DFT results

Formula  Space group  Theory  Remark  Energy of formation [eV per atom]  experimental value
WTi2C2Si  P63mc, #186  PW91  doubtful: it includes the strain energy of another functional's geometry  -0.68  -
Ni5Fe  C2/m, #12  r2SCAN meta-GGA  -  -0.06  -
Ba3Al2Si2H2  R-3m  r2SCAN+rVV10  -  -0.51  -
PbSrF6  R-3, #148  r2SCAN meta-GGA  -  -2.92  -
PbICl  Pnma, #62  r2SCAN meta-GGA  -  -1.07  -
CuSrAs  P63/mmc, #194  r2SCAN meta-GGA  -  -0.94  -
NdMg5Cu2  Cmcm  r2SCAN meta-GGA  -  -0.06  -
MoOCl3  P42nm, #102  GGA-PBE  -  -1.23  MoOCl3 (phase not stated): formation enthalpy = -623.08 kJ/mol
AlThSbO6  P312  r2SCAN meta-GGA  -  -2.92  -
PdTcS3O12  R-3, #148  r2SCAN meta-GGA  -  -1.27  -
BePtLu  P63/mmc, #194  r2SCAN meta-GGA  -  -0.93  -
CoLiF4  Cc, #9  r2SCAN meta-GGA  -  -2.51  -
Ag3Ti4O  P-3m1, #164  r2SCAN meta-GGA  -  -0.70  -
Be2Hf5P  I4/mcm, #140  r2SCAN meta-GGA  -  -0.39  -
Nb3Ge2  P4/mbm, #127  r2SCAN meta-GGA  -  -0.50  -
NaAgAs2S4  P1  r2SCAN meta-GGA  -  -0.42  -
NbCrBa2O6  Fm-3m, #225  GGA-PBE  -  -2.71  -
LaNi4Si  Cmmm  r2SCAN meta-GGA  -  -0.50  -
VTlO3  Pbcm, #57  r2SCAN+rVV10  -  -2.12  -
TaTlXeCl6  F-43m, #216  r2SCAN+rVV10  -  -1.39  -
Bi3SbS2Te2Se2  Cm, #8  r2SCAN+rVV10  -  -0.36  -
BiRbF4  P21, #4  rev-vdW-DF2  -  -2.64  -
PdWP8  P2/c, #13  r2SCAN meta-GGA  -  -0.20  -
GaPt  P63/mmc, #194  r2SCAN meta-GGA  -  -0.71  GaPt (P213): formation enthalpy = -0.5939 eV/atom (298 K, direct synthesis calorimetry)
VTaN2  Imm2, #44  WC  doubtful: it includes the strain energy of another functional's geometry  -1.34  -
K2Nb2F11  I4/mmm  r2SCAN meta-GGA  -  -3.28  -
VCuF8  Cmmm, #65  r2SCAN+U  -  -2.18  -
HfZr3Ni4Sn4  P-43m  DFT-LDA  -  -0.76  -
Mg5As2O10  P-1, #2  GGA-PBE  -  -2.10  -
ZrSc2Si2  P4/mbm, #127  r2SCAN meta-GGA  -  -0.75  -
AuPd2AgSn2  P-3m1  GGA-PBEsol  -  -0.31  -
AcAuSe2  R-3m  r2SCAN meta-GGA  -  -1.23  -